First-principles data

At the r2SCAN meta-GGA level, RbPt2HgTl [Pmmm] shows a crystal density of 11.43 g/cm^3, a cohesive energy per atom of 3.06 eV/atom and an electronic density of states at the Fermi level N(EF) of 0.36 per eV per atom.
In the lab, Pr4O4Se3 (Amm2) shows a volume of 20.11 Å³/atom (293 K, diffraction). According to r2SCAN meta-GGA, orthorhombic Pr₄O₄Se₃ [Amm2, orthorhombic] has an atomic volume of 20.6 A^3/atom.
At the r2SCAN+rVV10 level, Na2W4O13 [P-1] shows a modulus of rigidity (G) of 32 GPa and an E-modulus of 83 GPa.
According to DFT (PBEsol), Y2Al [Pnma] has a ΔHf of -0.32 eV/atom.
In experiments on ZnTe (P63mc), the volume is 27.59 Å³/atom (diffraction). According to bond-order (force field), wurtzite zinc telluride [P6₃mc, hexagonal] has an atomic volume of 27.4 A^3/atom.
At the r2SCAN meta-GGA level, PbSb2O6-type SrSb2O6 [P-31m] (temperature: 300, carriers: electrons, doping: 19) shows an AMSET electron mobility along the second-best axis at room temperature of 49 cm² V⁻¹ s⁻¹, a ratio of POP to total scattering rate for electrons in the pristine crystal at room temperature of 97 %, an AMSET carrier mobility at an n-type doping level of 10¹⁹ cm⁻³ and T = 300 K of 54 cm² V⁻¹ s⁻¹, an electrical conductivity σ calculated with AMSET for 10¹⁹ cm⁻³ electron doping at room temperature of 87 S/cm, a peak dimensionless figure of merit for electron carriers at room temperature with an assumed phonon thermal conductivity κph of 0.08 and an electron deformation potential of 6.0 eV.
According to PBE0@PBE, tetragonal Ga₂AlAs₃ [I4̄m2, tetragonal] has a calculated minimum direct energy gap of 2.213 eV.
At the r2SCAN+rVV10 level, hexagonal LiRh [P6̄m2, hexagonal] shows a crystal density of 7.02 g/cm^3, a cohesive energy per atom of 3.85 eV/atom and an electronic density of states at the Fermi level N(EF) of 0.531 per eV per atom.
At the r2SCAN meta-GGA level, hexagonal MgCo₂NiB₂ [P6₂22, hexagonal] shows a crystal density of 6.35 g/cm^3, a cohesive energy per atom of 4.97 eV/atom and an electronic density of states at the Fermi level N(EF) of 0.614 per eV per atom.
At the r2SCAN+rVV10 level, tetragonal LuPbBi [P4/nmm, tetragonal] shows a ħω_p (largest principal component) of 5.56 eV and a plasma frequency spread Δωp (max − min) of 1.70 eV.
At the DFT (PBEsol) level, tetragonal ordered Ta₀.₅Nb₀.₅C [P4/mmm, tetragonal] shows a C13 of 105.7 GPa, a C33 of 804.1 GPa, a C44 of 192.4 GPa, an intraband plasma frequency ωp (isotropic average) of 7.780 eV, an in-plane Drude plasma frequency of 7.739 eV and an intraband plasma energy for polarisation parallel to the c axis of 7.861 eV.
According to r2SCAN meta-GGA, orthorhombic Pd₃Sb [Pmmn, orthorhombic] has a total magnetic moment per atom of 0.00 μB per atom.
According to r2SCAN meta-GGA, rhombohedral cobalt metastannate [R3c, rhombohedral] has an atomic volume of 11.2 A^3/atom.
According to DFT (PBEsol), fluorite-type lanthanum dihydride has a lowest zone-centre optic mode frequency (negative when imaginary) of 838.0 cm-1, an e-ph coupling constant of 0.197 and an average distance an electron travels between collisions at room temperature of 10.53 nm.
At the r2SCAN meta-GGA level, tetragonal Lu₂NiPd [P4/mmm, tetragonal] (wavelength: 633, thickness: 10) shows a minimum principal-axis plasma energy ħω_p,min of 6.34 eV, a ratio of the second-largest to the largest principal plasma energy of 0.98, a reflectance at 633 nm of 56 %, a plasmonic FOM (−Re ε/Im ε) at 633 nm of 0.64, a lightness in CIE L*a*b* colour space of 74 and a CIE a* of 5.
At the the Wannier-Mott model (on r2SCAN's masses and permittivity) level, LiSrSb [Pnma] shows an exciton Bohr radius (Wannier-Mott model) of 26.8 Å and an exciton binding energy in the hydrogenic Wannier model of 0.031 eV.
At the PBE+D3(BJ) level, hexagonal WNbS₄ [P6̄m2, hexagonal] shows a crystal density of 6.229 g/cm^3, an average nearest-neighbor distance of 2.435 Å, an a-axis lattice constant of 3.225 Å, a lattice constant c of 11.99 Å and a Nb-site bond length averaged over the 6 nearest neighbours of 2.449 Å.
Measurements on Mg (P63/mmc) find a resistivity of 4.5 μΩ cm (hcp, 293 K). At the r2SCAN meta-GGA level, hcp magnesium shows an electrical resistivity at 300 K of 4.1 micro-ohm cm.
When W (Im-3m) is measured, the plasma energy is 6.41 eV (Drude fit by eye to infrared optical constants). When W (Im-3m) is measured, the product of resistivity and mean free path is 10.1 10⁻¹⁶ Ω m² (film, by Fuchs' model, Fuchs-Sondheimer fit of resistivity against thickness). At the DFT-LDA level, W [Im-3m] shows a density of states N(E) averaged over approximately EF ± 0.2 eV of 0.469 states/eV per atom, an average vF of 8.276 10⁵ m/s, an intraband plasma frequency ωp (isotropic average) of 7.920 eV and an orientation-averaged ρλ product of 7.660 10⁻¹⁶ Ω m².
At the DFT (PBEsol) level, monoclinic Be₃CdO₄ [Pm, monoclinic] (lattice parameters set to Be₃ZnO₄ values) shows a static dielectric constant ε0 of 8.4.
According to r2SCAN meta-GGA, tetragonal SrPt₄Ge₄ [I4/m, tetragonal] has a ΔHf of -0.55 eV/atom.
According to r2SCAN meta-GGA, orthorhombic potassium dihydrogen vanadate [Fdd2, orthorhombic] has a crystal density of 2.41 g/cm^3, an energy above the lowest-energy combination of other phases of 18 meV/atom and a cohesive energy per atom of 4.66 eV/atom.
In the lab, unstrained Ag (Fm-3m) shows a plasma energy of 9.2 eV (optical constants) and a plasma energy of 9 eV (approximate, Drude plasma energy). At the DFT (PBE) level, fcc silver ((001) in-plane biaxial strain of -1.5%) shows a density of states N(E) averaged over approximately EF ± 0.2 eV of 0.272 states/eV per atom, an average vF of 13.99 10⁵ m/s, an intraband plasma frequency ωp (isotropic average) of 9.044 eV, an in-plane Drude plasma frequency of 9.038 eV, an intraband plasma energy for polarisation parallel to the c axis of 9.056 eV and an orientation-averaged ρλ product of 8.609 10⁻¹⁶ Ω m².
According to r2SCAN meta-GGA, monoclinic BeCN₂ [Pc, monoclinic] has a crystal density of 2.19 g/cm^3 and a cohesive energy per atom of 5.84 eV/atom.
At the PET-OMat-S (machine-learned potential) level, a freestanding sheet of aluminum phosphide shows a lowest zone-centre optic mode frequency (negative when imaginary) of 85.71 cm-1.
At the r2SCAN meta-GGA level, tetragonal AgAuI₂ [I4/mcm, tetragonal] (lattice parameters set to AgTlI₂ values) shows a density of states N(E) averaged over approximately EF ± 0.2 eV of 0.775 states/eV per atom.
When CoF2 (rutile, P42/mnm) is measured, the ordered moment is 2.57 μB (powder, for Co, neutron diffraction). At the r2SCAN+U level, CoF2 [P-3m1] shows a max. atomic moment of 2.66 μB, a magnetisation μ0M of 0.50 T and an energy gain of the FM state over the most stable alternative spin configuration of -11.6 meV per magnetic atom.
At the r2SCAN meta-GGA level, rhombohedral Mo₉H₁₁ [R3̄m, rhombohedral] shows a crystal density of 8.84 g/cm^3, an energy above the lowest-energy combination of other phases of 19 meV/atom, a cohesive energy per atom of 3.80 eV/atom and an electronic density of states at the Fermi level N(EF) of 0.37 per eV per atom.
As measured, BiTaO4 (phase not stated) has a density of 9.149 g/cm³ (from XRD lattice parameters). At the r2SCAN+D3 level, BiTaO4 [Cmc21] shows a crystal density of 9.20 g/cm^3 and an energy above the lowest-energy combination of other phases of 20 meV/atom.
According to r2SCAN meta-GGA, Li2BaSiO4 [I-42m] has a crystal density of 4.09 g/cm^3, an energy above the lowest-energy combination of other phases of 51 meV/atom and a cohesive energy per atom of 5.47 eV/atom.
At the an optimally tuned hybrid (PBE-based, with a spin-orbit correction) level, BaAlF5 [P212121] shows a calculated smallest vertical gap minus fundamental gap at the optimally tuned hybrid level of 0.00 eV.
According to linear response in r2SCAN, cubic AgTe₂ [Pa3̄, cubic] has a r2SCAN electron-phonon coupling strength of 0.79.